First-principles data

DFT (r2SCAN) run on Hf4GePN2 in P-6m2 finished: energy above the convex hull = 124 meV/atom, cohesive energy Ec = 6.65 eV atom⁻¹, Fermi-level density of states = 0.24 per eV per atom, unenhanced Sommerfeld coefficient γ = 4.40 mJ/(mol K²), ρ_calc = 11.77 g/cc, ΔEf with SOC = -1.365 eV atom⁻¹
r2SCAN+rVV10 run on In2TeS2 in I41md finished: phonon entropy at 50 K = 40.5 J/(mol K), phonon entropy at 100 K = 83.5 J/(mol K), phonon entropy at 200 K = 148.5 J/(mol K), phonon entropy at 298 K = 193.5 J/(mol K), phonon entropy at 600 K = 277.5 J/(mol K), phonon entropy at 1000 K = 340.5 J/(mol K)
DFT (r2SCAN) run on amorphous W68Ta21Si11 (remark: a learned potential made the glass) finished: vibrational entropy at 300 K = 4.35 k_B per atom, zero-point energy per atom = 29.2 meV/atom
r2SCAN+rVV10 run on tantalum molybdenum telluride Ta2MoTe6 in Cm finished: energy above the convex hull = 25 meV/atom, cohesive energy Ec = 4.55 eV atom⁻¹, Fermi-level density of states = 0.55 per eV per atom, unenhanced Sommerfeld coefficient γ = 11.70 mJ/(mol K²), ρ_calc = 8.46 g/cc, ΔEf with SOC = -0.359 eV atom⁻¹
DFT (r2SCAN) run on Ca6MgGa2 in Immm finished: energy above the convex hull = 33 meV/atom, cohesive energy Ec = 2.48 eV atom⁻¹, Fermi-level density of states = 0.58 per eV per atom, unenhanced Sommerfeld coefficient γ = 12.24 mJ/(mol K²), ρ_calc = 2.27 g/cc
r2SCAN+rVV10 run on Ca4BiAsN in Cmcm finished: energy above the convex hull = 102 meV/atom, cohesive energy Ec = 3.92 eV atom⁻¹, Fermi-level density of states = 0.43 per eV per atom, unenhanced Sommerfeld coefficient γ = 7.07 mJ/(mol K²), ρ_calc = 4.37 g/cc, ΔEf with SOC = -1.170 eV atom⁻¹
r2SCAN+U run on ScGaCr2O6 in R3 finished: phonon entropy at 50 K = 3 J/(mol K), phonon entropy at 100 K = 23 J/(mol K), phonon entropy at 200 K = 86 J/(mol K), phonon entropy at 298 K = 150 J/(mol K), phonon entropy at 600 K = 296 J/(mol K), phonon entropy at 1000 K = 417 J/(mol K)
DFT (r2SCAN) run on W-Fe-Rh compound WFeRh2 in P4/mmm finished: energy above the convex hull = 112 meV/atom, cohesive energy Ec = 5.99 eV atom⁻¹, Fermi-level density of states = 0.40 per eV per atom, unenhanced Sommerfeld coefficient γ = 3.80 mJ/(mol K²), ρ_calc = 13.48 g/cc, ΔEf with SOC = -0.106 eV atom⁻¹
DFT (r2SCAN) run on barium zirconium oxide Ba2Zr7O16 in R-3 finished: V(300 K) = 13.32 A^3/atom, theoretical density at a temperature of 300 K = 5.83 g/cc, static-lattice bulk modulus = 186 GPa, B(0 K) = 182 GPa, B(300 K) = 179 GPa, heat capacity at constant pressure (T = 300 K) = 497 J/(mol K)
DFT (r2SCAN) run on tantalum tungsten nitride Ta2WN3 in R32 finished: average linear CTE at 300 K = 4.944 ppm/°C, Grüneisen γ(300 K) = 1.814, isobaric heat capacity at 300 K = 117.36 J/(mol K), entropy (298.15 K) = 113.70 J/(mol K)
r2SCAN+rVV10 run on barium yttrium magnesium telluride Ba2YMgTe5 in Cmc21 finished: energy above the convex hull = 74 meV/atom, cohesive energy Ec = 4.16 eV atom⁻¹, Fermi-level density of states = 0.61 per eV per atom, unenhanced Sommerfeld coefficient γ = 12.87 mJ/(mol K²), ρ_calc = 5.33 g/cc, ΔEf with SOC = -1.592 eV atom⁻¹
r2SCAN+rVV10 run on half-Heusler LiMgBi in F-43m finished: CV at 50 K = 22.5 J/(mol K), CV at 100 K = 44.1 J/(mol K), CV at 200 K = 63.6 J/(mol K), CV at 298 K = 69.3 J/(mol K), CV at 600 K = 73.5 J/(mol K), CV at 1000 K = 74.4 J/(mol K)
DFT (PBEsol) run on CdHgSeTe in R3m finished: frequency of the lowest Γ-point optical mode (negative values denote imaginary frequencies) = 25.31 cm⁻¹, average linear CTE at 300 K = 4.630 ppm/°C, Grüneisen γ(300 K) = 0.496, isobaric heat capacity at 300 K = 97.48 J/(mol K), entropy (298.15 K) = 193.04 J/(mol K)
DFT (r2SCAN) run on Nb-V-Ir compound Nb2VIr in P42/mmc finished: energy above the convex hull = 76 meV/atom, cohesive energy Ec = 6.60 eV atom⁻¹, Fermi-level density of states = 0.68 per eV per atom, unenhanced Sommerfeld coefficient γ = 6.40 mJ/(mol K²), ρ_calc = 11.13 g/cc, ΔEf with SOC = -0.447 eV atom⁻¹
DFT (r2SCAN) run on SrIn2O4 in Pnma finished: CV at 50 K = 23.1 J/(mol K), CV at 100 K = 64.4 J/(mol K), CV at 200 K = 119.0 J/(mol K), CV at 298 K = 144.2 J/(mol K), CV at 600 K = 165.9 J/(mol K), CV at 1000 K = 171.5 J/(mol K)
PBEsol+DMFT run on Mg-Ru-Sn compound Mg2Ru2Sn, film, in (100) orientation,, roughly 10 angstroms thick, using the ordered phase's crystallographic axes, outermost magnesium atoms replaced by cadmium finished: electronic specific heat coefficient = 20.565 mJ/(mol K²)
DFT (r2SCAN) run on Hf-Mn-Fe compound HfMnFe4 in F-43m finished: cohesive energy Ec = 4.84 eV atom⁻¹, Fermi-level density of states = 0.61 per eV per atom, unenhanced Sommerfeld coefficient γ = 8.64 mJ/(mol K²), ρ_calc = 9.45 g/cc, ΔEf with SOC = -0.133 eV atom⁻¹
PBEsol+DMFT run on Ti-Co compound TiCo3 in P63/mmc finished: electronic specific heat coefficient = 24.896 mJ/(mol K²)
DFT (r2SCAN) run on V-Rh-Ir compound V4Rh3Ir2 in C2/m finished: energy above the convex hull = 71 meV/atom, cohesive energy Ec = 5.92 eV atom⁻¹, Fermi-level density of states = 0.78 per eV per atom, unenhanced Sommerfeld coefficient γ = 16.56 mJ/(mol K²), ρ_calc = 12.14 g/cc, ΔEf with SOC = -0.446 eV atom⁻¹
DFT (r2SCAN) run on dititanium carbide (Ti2C) in Fd-3m finished: phonon entropy at 50 K = 1.2 J/(mol K), phonon entropy at 100 K = 8.7 J/(mol K), phonon entropy at 200 K = 30.3 J/(mol K), phonon entropy at 298 K = 50.4 J/(mol K), phonon entropy at 600 K = 94.8 J/(mol K), phonon entropy at 1000 K = 131.1 J/(mol K)
DFT (r2SCAN) run on α-Al2O3 in R-3c finished: V(300 K) = 8.59 A^3/atom, theoretical density at a temperature of 300 K = 3.94 g/cc, static-lattice bulk modulus = 256 GPa, B(0 K) = 248 GPa, B(300 K) = 247 GPa, heat capacity at constant pressure (T = 300 K) = 80.0 J/(mol K); vs experimental value: volume 8.50 Å³/atom (diffraction), density 4 g/cm³ (hexagonal), bulk modulus 253.5 GPa (295 K, Voigt-Reuss-Hill average of measured elastic constants), heat capacity 79.04 J/(mol K) (α)
r2SCAN+rVV10 run on La5GaSe4 in I4/m finished: energy above the convex hull = 6 meV/atom, cohesive energy Ec = 5.47 eV atom⁻¹, Fermi-level density of states = 0.40 per eV per atom, unenhanced Sommerfeld coefficient γ = 9.4 mJ/(mol K²), ρ_calc = 6.23 g/cc
DFT (r2SCAN) run on Bi-alloyed Cu3Al (Bi site fraction 2/6 on the Al sublattice) (remark: it fails the test of stability) finished: excess volume relative to the pure elements = -7.28 %, energy of formation ΔEf = -0.0287 eV/atom, energy relative to competing phases = 0.1059 eV/atom
DFT (r2SCAN) run on Sc-Cu-Au-In compound Sc3CuAu2In3 in P-62m finished: energy above the convex hull = 0.0 meV/atom, cohesive energy Ec = 4.01 eV atom⁻¹, Fermi-level density of states = 0.23 per eV per atom, unenhanced Sommerfeld coefficient γ = 4.86 mJ/(mol K²), ρ_calc = 8.83 g/cc, ΔEf with SOC = -0.697 eV atom⁻¹
DFT (r2SCAN) run on barium platinum antimonide Ba6Pt3Sb in P21/m finished: energy above the convex hull = 36 meV/atom, cohesive energy Ec = 4.07 eV atom⁻¹, Fermi-level density of states = 0.50 per eV per atom, unenhanced Sommerfeld coefficient γ = 11.8 mJ/(mol K²), ρ_calc = 6.59 g/cc, ΔEf with SOC = -0.840 eV atom⁻¹
r2SCAN+rVV10 run on thallium thulium sulfide TlTmS2 in R-3m finished: phonon entropy at 50 K = 31.6 J/(mol K), phonon entropy at 100 K = 68.4 J/(mol K), phonon entropy at 200 K = 123.2 J/(mol K), phonon entropy at 298 K = 159.6 J/(mol K), phonon entropy at 600 K = 227.2 J/(mol K), phonon entropy at 1000 K = 278.0 J/(mol K)
DFT (r2SCAN) run on Y-Sc compound Y3Sc2 in R-3m finished: energy above the convex hull = 88 meV/atom, cohesive energy Ec = 3.99 eV atom⁻¹, Fermi-level density of states = 1.12 per eV per atom, unenhanced Sommerfeld coefficient γ = 13.25 mJ/(mol K²), ρ_calc = 3.92 g/cc
DFT (r2SCAN) run on silver tantalum sulfide AgTaS2 in P63/mmc finished: energy above the convex hull = 18 meV/atom, cohesive energy Ec = 5.08 eV atom⁻¹, Fermi-level density of states = 0.14 per eV per atom, unenhanced Sommerfeld coefficient γ = 1.28 mJ/(mol K²), ρ_calc = 7.75 g/cc, ΔEf with SOC = -0.889 eV atom⁻¹
PBEsol+DMFT run on Nb-Al compound Nb2Al in I4/mmm finished: electronic specific heat coefficient = 9.807 mJ/(mol K²)
DFT (r2SCAN) run on Y3MgCuAu2In2 in Amm2 finished: energy above the convex hull = 0.0 meV/atom, cohesive energy Ec = 4.01 eV atom⁻¹, Fermi-level density of states = 0.54 per eV per atom, unenhanced Sommerfeld coefficient γ = 11.34 mJ/(mol K²), ρ_calc = 8.17 g/cc, ΔEf with SOC = -0.742 eV atom⁻¹
DFT (r2SCAN) run on Y2RhGa6 in P-3m1 finished: energy above the convex hull = 102 meV/atom, cohesive energy Ec = 4.06 eV atom⁻¹, Fermi-level density of states = 0.62 per eV per atom, unenhanced Sommerfeld coefficient γ = 13.14 mJ/(mol K²), ρ_calc = 7.07 g/cc
r2SCAN+rVV10 run on germanium disulfide (GeS2) in P42/nmc finished: CV at 50 K = 15.3 J/(mol K), CV at 100 K = 34.5 J/(mol K), CV at 200 K = 57.0 J/(mol K), CV at 298 K = 65.4 J/(mol K), CV at 600 K = 72.3 J/(mol K), CV at 1000 K = 73.8 J/(mol K); vs experimental value: GeS2 (phase not stated): heat capacity 15.702 cal/(mol K) (298 K)